Laboratory data

[measured] GdAl2 (Fd-3m, 24 atoms per cell, powder): conventional cell volume = 493 Å³
[measured] K2Ge3As3 (Pnnm, 32 atoms per cell, 100 K, diffraction): conventional cell volume = 864.5 Å³
[measured] TeO2 (tetragonal, P41212, Z = 4, powder, XRD Rietveld refinement): conventional cell volume = 176.4 Å³
[measured] HfAlCu2 (Fm-3m, 16 atoms per cell): conventional cell volume = 235.1 Å³
[measured] LaAl3As2H6O14 (R-3m, hexagonal axes, 78 atoms per cell, diffraction): conventional cell volume = 707.2 Å³
[measured] CsTm2Cu3Se5 (Cmcm, 44 atoms per cell, diffraction): conventional cell volume = 1031 Å³
[measured] Sb2S3 (Pnma, 20 atoms per cell, diffraction): conventional cell volume = 483.9 Å³
[measured] K2O(Al2O3)11 (β-alumina, P63/mmc, 58 atoms per cell, single crystal): conventional cell volume = 616.4 Å³
[measured] Mn7SbAsO12 (Imma, Z = 4, diffraction): conventional cell volume = 997.1 Å³
[measured] Ca5Hg3 (I4/mcm, Z = 4, diffraction): conventional cell volume = 985.8 Å³
[measured] YB2Pt2C (I4/mmm, Z = 2): conventional cell volume = 153.8 Å³
[measured] LaSiBO5 (P31, Z = 3, diffraction): conventional cell volume = 271.8 Å³
[measured] Mg3As2 (D5_3 (bixbyite type), Ia-3, 80 atoms per cell, diffraction): conventional cell volume = 1884 Å³
[measured] UNi2Sn (Fm-3m, Z = 4): conventional cell volume = 272.7 Å³
[measured] HoRh (Pm-3m, 2 atoms per cell, diffraction): conventional cell volume = 38.89 Å³
[measured] TiNi (B2, Pm-3m, Z = 1): conventional cell volume = 27.19 Å³
[measured] Mn2VAl (Fm-3m, 16 atoms per cell): conventional cell volume = 205.1 Å³
[measured] CeAg6N9O27 (R-3c, hexagonal axes, Z = 6, 293 K, diffraction): conventional cell volume = 3395 Å³
[measured] Fe2MnAl (L21, Fm-3m, Z = 4, 298 K): conventional cell volume = 196.7 Å³
[measured] Ba7SiB3BrO13 (P63mc, Z = 2, 296 K, diffraction): conventional cell volume = 806.9 Å³
[measured] DyNi2B2C (I4/mmm, 12 atoms per cell, diffraction): conventional cell volume = 131.7 Å³
[measured] HgBa2Ca3Cu4O10 (Hg-1234, P4/mmm, Z = 1, Hg site occupancy 0.79): conventional cell volume = 280.6 Å³
[measured] PbCO3 (Pnma, 20 atoms per cell, diffraction): conventional cell volume = 270.8 Å³
[measured] Gd5Mg5Al12Fe4Si6 (P4/mmm, Z = 1, 296 K, diffraction): conventional cell volume = 560.2 Å³
[measured] AgIO4 (scheelite type, I41/a, Z = 4): conventional cell volume = 346.3 Å³
[measured] NaNdTiO4 (P4/nmm, 14 atoms per cell): conventional cell volume = 181.2 Å³
[measured] La2O3 (hexagonal A-type, P-3m1, Z = 1): conventional cell volume = 82.3 Å³
[measured] NaTl (NaTl type, Fd-3m, 16 atoms per cell): conventional cell volume = 419.3 Å³
[measured] Tm2O3 (Ia-3, Z = 16, diffraction): conventional cell volume = 1155 Å³
[measured] AlAsO4 (P3221, 18 atoms per cell, 293 K, X-ray diffraction): conventional cell volume = 245.4 Å³
[measured] NiSe2 (pyrite, Pa-3, 12 atoms per cell): conventional cell volume = 210.8 Å³
[measured] CrSBr (Pmmn, Z = 2, single crystal, 15 K, synchrotron single-crystal X-ray diffraction): conventional cell volume = 132 Å³